Experimental results

YbMn2Sb2 (P-3m1, 5 atoms per cell, X-ray diffraction) | measured | cell volume V 132 Å³
V5O9 (P-1, Z = 2, diffraction) | measured | cell volume V 282 Å³
Ca3Al2Si3O12 (Ia-3d, Z = 8, 298 K, diffraction) | measured | cell volume V 1660 Å³
Rb2ZnCl4 (Pnma, Z = 4, diffraction) | measured | cell volume V 838 Å³
La3Lu2Ga3O12 (Ia-3d, Z = 8, X-ray diffraction) | measured | cell volume V 2160 Å³
Y (β, bcc (W type), Im-3m, 2 atoms per cell, high-temperature phase) | measured | cell volume V 67 Å³
SrGe2B2O8 (Pnma, 52 atoms per cell, 293 K, diffraction) | measured | cell volume V 613 Å³
CdS (zincblende, F-43m, 8 atoms per cell, 298 K) | measured | cell volume V 196 Å³
Cu3PSe4 (Pmn21, 16 atoms per cell, diffraction) | measured | cell volume V 327 Å³
Rb2SbCl6 (Fm-3m, 36 atoms per cell, 293 K, diffraction) | measured | cell volume V 1040 Å³
RbMnF3 (Pm-3m, Z = 1) | measured | cell volume V 77 Å³
PdSb (sudburyite, P63/mmc, Z = 2) | measured | cell volume V 80 Å³
BaWO4 (tetragonal, I41/a, 24 atoms per cell) | measured | cell volume V 404 Å³
Na2KBN2 (I4/mmm, 12 atoms per cell, X-ray powder diffraction) | measured | cell volume V 185 Å³
TaB2 (P6/mmm, 3 atoms per cell, diffraction) | measured | cell volume V 27 Å³
Hf5Si3 (D8_8, P63/mcm, Z = 2, possibly stabilised by C, N, O or B impurities) | measured | cell volume V 299 Å³
AlP (zincblende, F-43m, 8 atoms per cell, 298 K) | measured | cell volume V 164 Å³
Co2HfSn (Fm-3m, Z = 4) | measured | cell volume V 242 Å³
Nb3Sn (Pm-3n, Z = 2, diffraction) | measured | cell volume V 147 Å³
ZrC (NaCl type (B1), Fm-3m, 8 atoms per cell) | measured | cell volume V 103 Å³
La2C3 (D5c, I-43d, Z = 8) | measured | cell volume V 685 Å³
Tl4Bi2S5 (Pnma, 44 atoms per cell, diffraction) | measured | cell volume V 1190 Å³
GeB5H11C3 (P2/c, Z = 4, 298 K, diffraction) | measured | cell volume V 799 Å³
SrTa2Bi2O9 (Cmc21, 56 atoms per cell, diffraction) | measured | cell volume V 795 Å³